formula, source, unit-cell volume [Å³]
"GeBi2Te4 (R-3m, hexagonal axes, Z = 3, diffraction)", experimental, 621.9